The (100) surface of SrZn2Al5 in Immm (10.4 Å film) was studied in HSE, where its calculated E_gap equals 0.00 eV.
Within r²SCAN and r²SCAN+rVV10, monoclinic ZnN₂H₄Te in P2₁ is found to have an electronic dielectric constant of 4.56, an ε_ion of 1.51, a refractive index n of 2.14, a linear birefringence of 0.359, a below-bandgap Fresnel reflectance of 0.131 and an αe of 13.2 Å³ per formula unit.
Within r²SCAN+U, rhombohedral UCmO₄ in R3̄m is found to have a separation of the two highest valence bands in the VBM spin channel of 0.56 eV.
Within HSE06+D3, alpha-PtO2 in P-3m1 is found to have a calculated E_gap of 3.07 eV. In experiments on PtO2 (P-3m1), the band gap is 1.3 eV (film, optical).
HfSi3C4 in P-4m2 was studied in SevenNet-0 (machine-learned potential) (remark: doubtful: the cell is unstable against strain in DFT), where its bulk modulus B0 equals 203 GPa.
TlBa2TaO6 in I4/m was studied in r²SCAN, where its electric field gradient Vzz at Ta equals 0.30 ×10²¹ V/m², its asymmetry parameter of the electric field gradient at Ta equals 0.00, its absolute value of eQV_zz/h at the tantalum nucleus equals 23.2 MHz and its highest-frequency Ta NQR line equals 4.97 MHz.
monoclinic Cd₂Zn₂Te₃Se in C2 was studied in r²SCAN + SOC, where its intrinsic carrier concentration at 600 K equals 1.6e+14 cm^-3 and its intrinsic carrier concentration at 900 K equals 1.4e+16 cm^-3.
HfOs2 in P63/mmc was studied in r²SCAN, where its Hf 5d contribution to N(EF) in states per eV per Hf atom equals 0.65 and its Os 5d contribution to N(EF) in states per eV per Os atom equals 0.85.